Q: What does r2SCAN+rVV10 give for cubic InTa4Te4Se4 in F-43m?
A: The saturation magnetization is 0.034 T.

Task: estimate the r2SCAN+rVV10 result for orthorhombic Pb31WSe32 in Fmm2.
Answer: largest site-resolved magnetic moment 1.90 μB, saturation magnetization 0.02 T, absolute spin polarisation at the Fermi level 19 % and lowest energy among non-FM spin configurations, referenced to FM 4 meV per magnetic atom

Task: estimate the DFT-r2SCAN result for orthorhombic TiZn5 in Immm.
Answer: density of states at the Fermi level 0.46 per eV per atom

Q: What does PBE0 give for monoclinic Na2TiNbSi2O8(PO4) in Cc?
A: The V/N is 12.9 Å³ per atom.

Task: estimate the r2SCAN+rVV10 result for the (10-10) surface of hexagonal InPbBi in P63mc.
Answer: surface energy σ 0.50 J m-2

Q: What does AM05 give for cubic TiMo4In in F-43m?
A: The computed band gap is 0.00 eV.

Q: What does r2SCAN+rVV10 give for rhombohedral Pd3IrSe8 in R-3m?
A: The work function W of the 2D sheet is 5.70 eV, the net moment μ_net of the free-standing layer is 0.99 μB per formula unit, the vertical distance between the top and bottom atoms of a layer is 2.71 Å, the lattice strain on going from bulk to free-standing monolayer is -1.3 %, the layer-to-layer distance in the crystal is 5.50 Å and the shortest interlayer contact is 3.56 Å.

Task: estimate the DFT-r2SCAN result for rhombohedral ordered Nb3In0.5Ga0.5 in R-3.
Answer: Nb-site Vzz 10.5 ×10²¹ V/m², ηQ(Nb) 0.17, Nb quadrupolar coupling constant CQ (absolute value) 81.2 MHz, Nb NQR frequency ν_NQR (highest line) 13.5 MHz, In-site Vzz 0.30 ×10²¹ V/m² and ηQ(In) 0.00

Task: estimate the GFN1-xTB (tight binding) result for 2H-silver (-2% biaxial strain parallel to (11-20)).
Answer: V/N 18.7 Å³ per atom
As measured, unstrained Ag (P63/mmc) has a volume of 17.81 Å³/atom (diffraction).

Q: What does rev-vdW-DF2 give for α-samarium in R-3m?
A: The V/N is 32.5 Å³ per atom.
Experimentally, Sm (R-3m) has a volume of 33.12 Å³/atom (diffraction).

Task: estimate the DFT-r2SCAN result for monoclinic Cs2NbF7 in C2/c.
Answer: computed band gap 5.22 eV

Task: estimate the DFT-r2SCAN result for monoclinic Ba2NpTaO6 in C2/m.
Answer: electron density-of-states effective mass 1.6 m_e, effective density of states for electrons at T = 300 K 5.1e+19 per cm³, energy offset of the next same-spin conduction band 0.06 eV, mh 18 m_e, hole DOS effective mass 20 m_e and effective density of states in the valence band at 300 K 2.3e+21 per cm³

Q: What does r2SCAN+rVV10 give for rhombohedral platinum sesquisulfide in R-3m?
A: The mean Bader effective charge QB of Pt is 0.34 e and the mean Bader effective charge QB of S is -0.23 e.

Task: estimate the DFT-r2SCAN result for d-type potassium copper fluoride.
Answer: in-plane (ab) electron effective mass 8.9 m_e and electron effective mass along [001] 1.4 m_e

Task: estimate the HSE06+D3(BJ) result for monoclinic TiSn2Se6 in C2/m.
Answer: computed Eg^dir 0.901 eV

Task: estimate the DFT-r2SCAN result for the (131) surface of orthorhombic Sr2Bi2ZnTi3O12 in Cmm2.
Answer: surface energy σ 1.03 J m-2

Q: What does derived from AMSET without the carriers' screening of phonons (r2SCAN's bands fitted to HSE06's, with spin-orbit coupling), and from the phonons' Boltzmann equation (r2SCAN) give for monoclinic Ag2MgGeTe4 in Pc?
A: The ZT_max (p-type, T = 900 K, κph scaled from 300 K) is 2.39.

Task: estimate the r2SCAN+U result for Cu2NiWO5 in P-1.
Answer: ρ 6.75 g/cm³ and decomposition energy (negative if stable) 53 meV/atom

Q: What does DFT-r2SCAN give for monoclinic Sc2Rh2In3 in C2/m?
A: The 3d orbital population per Sc atom (occupied states) is 1.7, the Sc 3d-band center vs. EF (occupied states) is -2.05 eV, the 4d orbital population per Rh atom (occupied states) is 8.4, the Rh 4d-band center vs. EF (occupied states) is -2.57 eV, the 5s orbital population per In atom (occupied states) is 1.1 and the In 5s-band center vs. EF (occupied states) is -6.34 eV.

Q: What does DFT-r2SCAN give for tetragonal FeRuSi2 in P4/mmm?
A: The single-crystal elastic constant C11 is 487 GPa, the single-crystal elastic constant C12 is 148 GPa, the single-crystal elastic constant C13 is 144 GPa, the single-crystal elastic constant C33 is 518 GPa, the single-crystal elastic constant C44 is 77.1 GPa and the single-crystal elastic constant C66 is 71.1 GPa.

Q: What does DFT-r2SCAN give for orthorhombic Sr2Ag3 in Immm?
A: The mean Bader effective charge QB of Sr is 1.31 e and the mean Bader effective charge QB of Ag is -0.87 e.

Task: estimate the DFT-r2SCAN result for the (210) surface of orthorhombic ReCoB in Pnma (spin-restricted).
Answer: surface energy σ 2.91 J m-2

Task: estimate the DFT-r2SCAN result for tetragonal AgCuTl2S4 in I-4 (remark: metallic, and in good metals electrons carry most of the heat; the lattice part leaves out scattering by electrons, so may be too high).
Answer: frequency of the lowest Γ-point optical mode (negative values denote imaginary frequencies) 43.41 cm^-1, lattice thermal conductivity at 300 K, averaged over x, y and z 2.553 W/mK, 300 K lattice thermal conductivity (LTC) transverse to the c axis 2.611 W/mK, c-axis component of the lattice thermal conductivity tensor at 300 K 2.435 W/mK and Tr(κL)/3 at 300 K with zero isotopic mass variance 2.558 W/mK

Task: estimate the DFT-r2SCAN result for AgAuP3 in C2/m.
Answer: average phonon frequency of the Ag atoms 92 cm^-1, average phonon frequency of the Au atoms 77 cm^-1 and average phonon frequency of the P atoms 319 cm^-1